First-principles data

In the lab, GeBr4 (P21/c) shows a volume of 34.68 Å³/atom (93 K, diffraction).
Q: What does r2SCAN+D3(BJ) give for germanium(IV) bromide (GeBr4) (space group C2/c, no. 15)?
A: The V/N is 34.1 Å3/atom.

Q: What does rev-vdW-DF2 give for ZrSnS4 (space group P3m1) (1 + 1 superlattice)?
A: The V/N is 22.9 Å3/atom.

Task: estimate the rSCAN result for Ba3Pb5O8 (space group I4mm, no. 107).
Answer: V/N 20.0 Å3/atom

Task: estimate the SG4 result for Ag2HgGeSe2Te2 (space group Fmm2, no. 42).
Answer: V/N 28.5 Å3/atom

Q: What does rev-vdW-DF2 give for Li3SnGe2 (space group Cmmm)?
A: The V/N is 17.4 Å3/atom.

Q: What does r2SCAN give for BaCaAuAg (space group Amm2)?
A: The V/N is 30.5 Å3/atom.

Q: What does rigid-ion Morse (force field) give for SrCu2O2 (space group I41/amd, no. 141) (+0.8% uniaxial strain along [110]) (remark: doubtful: it relaxed to a cell whose proportions differ from the given one's by over 8%)?
A: The V/N is 13.7 Å3/atom.

Q: What does r2SCAN give for Cu2SiTe2Se (space group Cmc21, no. 36)?
A: The V/N is 24.1 Å3/atom.

Task: estimate the PBEsol result for In2GaAlSb4 (space group I-4, no. 82).
Answer: V/N 31.6 Å3/atom

Q: What does r2SCAN+U give for Li2CaUF8 (space group I-4, no. 82)?
A: The V/N is 12.5 Å3/atom.

Task: estimate the r2SCAN+D3(BJ)+SOC result for Na2UF8 (space group I4/mmm) (+1.2% biaxial strain in the (001) plane).
Answer: V/N 14.3 Å3/atom

Q: What does PET-MAD-S 1.6 (machine-learned potential) give for Al3B4N7 (space group R3m, no. 160) (+0.5% uniaxial strain along [11-20])?
A: The V/N is 7.8 Å3/atom.

As measured, unstrained VPt2 (Immm) has a volume of 14.39 Å³/atom (diffraction).
Q: What does r2SCAN give for MoPt2-type VPt2 (-1.5% biaxial strain in the (010) plane)?
A: The V/N is 14.2 Å3/atom.

Q: What does r2SCAN give for Hf6O11(CO3) (space group P-1, no. 2)?
A: The V/N is 11.5 Å3/atom.

Q: What does HSE06 give for TaZr3CN3 (space group Pmm2, no. 25)?
A: The V/N is 11.7 Å3/atom.

Q: What does PET-MAD-S 1.6 (machine-learned potential) give for Mg2LaCdP3 (space group P63/mmc, no. 194)?
A: The V/N is 24.0 Å3/atom.

Task: estimate the PBEsol result for Ni5Ag3 (space group Fmmm) (-3.6% uniaxial strain along [100]).
Answer: V/N 12.5 Å3/atom

Q: What does r2SCAN+U give for Tl2NiIrO6 (space group C2/m)?
A: The V/N is 11.8 Å3/atom.

Q: What does r2SCAN+rVV10 give for elpasolite CLLC?
A: The V/N is 29.9 Å3/atom.

Q: What does r2SCAN give for Ca2OSe (space group P4/nmm, no. 129)?
A: The V/N is 21.5 Å3/atom.

Task: estimate the PBEsol result for Sc2InAlN4 (space group Cmmm, no. 65) (-1% biaxial strain in the (100) plane).
Answer: V/N 10.7 Å3/atom

Q: What does EAM (force field) give for Ti3Mo (space group Cmmm, no. 65)?
A: The V/N is 17.1 Å3/atom.

Q: What does r2SCAN give for La2Au3Zn4Sn (space group P-4m2, no. 115)?
A: The V/N is 21.1 Å3/atom.

Q: What does r2SCAN give for Mn5FeIr3 (space group Cmcm, no. 63)?
A: The V/N is 13.6 Å3/atom.